DFT results

- tetragonal SnCdAg2S4 [I-42m, tetragonal]: DD-r²SCANH with spin-orbit coupling calculated energy band gap 1.49 eV
- tetragonal SnCu8S8 [P-4m2, tetragonal]: HSE06 calculated energy band gap 0.00 eV
- orthorhombic AgBaP [Cmcm, orthorhombic]: HSE06 calculated energy band gap 0.65 eV
- beta-NaFeO2-type ZnGeN2: PBEsol calculated energy band gap 1.82 eV [observed: band gap = 3.3 eV (orthorhombic, direct)]
- TiTa6Nb2 [P-3m1]: r2SCAN calculated energy band gap 0.00 eV
- orthorhombic FeSi2 [Pnma, orthorhombic]: HSE06 calculated energy band gap 0.93 eV [observed: FeSi2 (beta (orthorhombic), Cmce): band gap = 0.81 eV (single crystal, 70 K, optical transmission)]
- rhombohedral Zn2ScSbO6 [R3, rhombohedral]: HSE06 calculated energy band gap 4.52 eV
- MgYPdRh [F-43m], on the lattice of MgYPdAg: sX-LDA calculated energy band gap 0.00 eV